First-principles data

crystal  symmetry  case  experimental value  theory  remark  result
TiPoO4  Pnna  -  -  r²SCANh  -  ε(0) 51.7
FeBa12Si3S20  Pm  -  -  r²SCAN+rVV10  -  VBM-referenced center of mass of the occupied S 3p partial DOS -2.00 eV
Y5Zn2Ga  I4/mcm  -  -  DFT-r2SCAN  -  average Bader charge of Y 1.30 e; average Bader charge of Zn -1.88 e; average Bader charge of Ga -2.67 e
NiAl on top of diamond(110)  -  -  -  DFT-r2SCAN  -  energy per unit interface area 3.90 J/m²
Bi2Pt7CaP2  I4/mmm  -  -  DFT-r2SCAN  -  interband imaginary permittivity ε″ at 3 eV 13; interband imaginary permittivity ε″ at 5 eV 6.3
KNaTeO3·3H2O  P31c  300 K  -  DFT-r2SCAN  -  v_median of heat-carrying phonons 2.2 km s⁻¹
NpLiICl4  C2/m  -  -  r²SCAN+U  -  net magnetic moment μ 0.00 μB per atom
monoclinic Y2O3  C2/m  600 K  -  DFT-r2SCAN  -  percentage ratio of third-order to harmonic forces under classical thermal sampling 20; four-phonon scattering as a percentage of all scattering of heat-carrying phonons 20; percentage contribution of tunneling to thermal conductivity 31
Zn5Co2Y  Immm  -  -  DFT-r2SCAN  -  interband imaginary permittivity ε″ at 0.5 eV 76; interband imaginary permittivity ε″ at 0.75 eV 52; interband imaginary permittivity ε″ at 1 eV 55; interband imaginary permittivity ε″ at 1.25 eV 50; interband imaginary permittivity ε″ at 1.5 eV 38; interband imaginary permittivity ε″ at 2 eV 23
VZnO3  P-1  -  -  r²SCAN+U  -  density of states effective mass for electrons 9.2 m_e; effective DOS Nc (T = 300 K) 7e+20 per cm³; energy distance to the next-lowest conduction band with the same spin orientation 0.14 eV; absolute energy difference between the majority- and minority-spin conduction band edges 0.62 eV; effective hole mass 6.6 m_e; effective hole mass for density of states calculations 5.9 m_e
Hf2Si3(114) slab  I-4m2  -  -  r²SCAN+rVV10  -  surface energy per unit area 1.87 J/m²
Rh3Hf5  P4/mmm  -  -  DFT-r2SCAN  -  5d orbital population per Hf atom (occupied states) 3.0; Hf 5d-band center vs. EF (occupied states) -2.27 eV; 4d orbital population per Rh atom (occupied states) 8.3; Rh 4d-band center vs. EF (occupied states) -3.26 eV
TaInMnO6  P42nm  -  -  DFT-HSE06  -  high-frequency dielectric constant ε∞ 5.54; refraction index 2.35; birefringence δ 0.107; sub-gap reflectivity R 0.163; electronic polarizability 14.5 Å³ per formula unit
Bi3Se4  R-3m  -  volume = 29.67 Å³/atom (diffraction)  vdW-DF3-opt2  -  volume per atom 28.9 Å^3/atom
GaY4SbTe2  P2/m  -  -  r²SCAN+rVV10  -  volume per atom 28.6 Å^3/atom
Ga2PdMg8  C2/m  -  -  DFT-r2SCAN  -  Pd 4d PDOS at EF (states/eV/Pd atom) 0.083; Ga 4s PDOS at EF (states/eV/Ga atom) 0.048; Ga 4p PDOS at EF (states/eV/Ga atom) 0.54
Y6Si2SeS3  C2/m  -  -  DFT-r2SCAN  -  4d orbital population per Y atom (occupied states) 2.0; 3p orbital population per Si atom (occupied states) 3.2; Si 3p-band center vs. EF (occupied states) -1.86 eV; 4p orbital population per Se atom (occupied states) 4.6; Se 4p-band center vs. EF (occupied states) -4.76 eV; 3p orbital population per S atom (occupied states) 4.7
CoCs3O3  Cmcm  -  -  r²SCAN+U+rVV10  -  Vzz(Co) 11.2 ×10²¹ V/m²; EFG asymmetry (Co) 0.43; Co quadrupolar coupling magnitude 114 MHz; highest Co NQR frequency 23.9 MHz
BaCa2S3  P-3m1  -  -  PET-OMat-S (machine-learned potential)  -  bulk elastic modulus 50 GPa
Sn2Ti6ON  C2/m  -  -  DFT-r2SCAN  -  ΔHf -1.16 eV per atom
In5Zr  Cm  -  -  DFT-r2SCAN  -  volume-normalised absorption cross-section of a small spherical particle in water over 400–700 nm 8.5 μm²/μm³; volume-normalised absorption cross-section of a small spherical particle in water over 700–1350 nm 2.8 μm²/μm³
Cs2Li2USe4  C2/m  -  -  r²SCAN+rVV10 shifted to the HSE06 gap  -  n at 589 nm along the indicatrix axis 4° from the crystallographic c axis 2.11; refractive index at 589 nm nearly normal to the bc plane 2.22; refractive index nb at 589 nm 2.23
BiSrLi  P63/mmc  -  -  DFT-r2SCAN  -  harmonic average of the effective mass of holes over crystal directions 0.164 m_e; median optical transition energy 3.160 eV
AlSi2Te6  C2/c  -  -  r²SCAN+rVV10  -  shear modulus 9.1 GPa; Young's modulus of elasticity 23.0 GPa; negative ratio of transverse to axial strain 0.27; mass density 4.77 g/cm^3; bulk modulus under hydrostatic loading 14.8 GPa; universal anisotropy index (5G_V/GR + KV/KR − 6) 3.0
CuCaAs(11-20) slab  P-6m2  thickness t = 6.1 Å  -  r²SCAN+rVV10  -  workfunction 3.77 eV
Ni5SrGe2  Immm  -  -  DFT-r2SCAN  -  bulk elastic modulus 119 GPa
Sr5P4  Cmce  hole transport  -  r²SCAN with spin–orbit coupling  The undoped crystal's own electrons and holes change the coefficient by 10 μV/K or more up to 10¹⁸ per cm³ at 900 K, and the second set's often at heavier doping and lower temperature too. Those values hang on the gap, and on giving electrons and holes the same relaxation time. r2SCAN usually makes a gap too narrow. HSE06 gives these bands a gap of 1.49 eV  Seebeck coefficient α for a doping density of 1e+18/cm³ at 600 K 606 μV K⁻¹; Seebeck coefficient α for a doping density of 1e+19/cm³ at 600 K 408 μV K⁻¹; Seebeck coefficient α for a doping density of 1e+20/cm³ at 600 K 212 μV K⁻¹; Seebeck coefficient α for a doping density of 1e+21/cm³ at 600 K 46 μV K⁻¹
corundum (Al2O3)  -  F–Ge complex (F_{O}–Ge_{Al})  -  DFT-r2SCAN  some electrons of F_O–Ge_Al(-3) may be the host's own  metastable transition level ε(-2/-3) measured from the VBM 6.50 eV
AgSr2GeSi2  Fmmm  -  -  DFT-r2SCAN  -  interband imaginary permittivity ε″ at 0.5 eV 7.1; interband imaginary permittivity ε″ at 0.75 eV 11; interband imaginary permittivity ε″ at 1 eV 19; interband imaginary permittivity ε″ at 1.25 eV 11; interband imaginary permittivity ε″ at 1.5 eV 8.9; interband imaginary permittivity ε″ at 2 eV 14
Tl3LiTe2S6  C2/m  -  -  DFT-r2SCAN  -  me* (5° from [10−1]) 0.092 m_e; me* (2° from [101]) 0.27 m_e; electron effective mass along b 0.37 m_e
Sr4AlNbO8  P21/c  La on Sr's site, site 4e at 0.21 0.22 0.55  -  DFT-HSE06  further charges may be stable  transition level ε(+1/0) measured from the VBM 4.10 eV; transition level ε(+1/0) measured down from the CBM 0.50 eV
hexagonal BeO(10-10)/hexagonal SrAgP(10-10)  -  -  -  r²SCAN+rVV10  -  ideal work of separation (W_sep) 0.48 J/m²; shortest film–substrate distance 2.30 Å; potential step due to the interface dipole -0.33 eV